First-principles data

At the r2SCAN level, Mo₂C (molybdenum hemicarbide) (space group #60) shows a dimensionless electron–phonon coupling (EPC) strength λ of 0.69, a proportion of the total e-ph coupling strength λ carried by the three lowest-lying branches of 14 %, a superconducting transition temperature of 6.3 K, a Tc^aniso of 6.5 K, a Tc^McMillan of 6.9 K and an Allen-Dynes superconducting critical temperature of 7.2 K. As measured, Mo2C (Pbcn) has an electron–phonon coupling constant of 0.51 (polycrystal, by McMillan's formula, inverted McMillan formula) and a superconducting temperature of 4.05 K (orthorhombic, excess carbon present).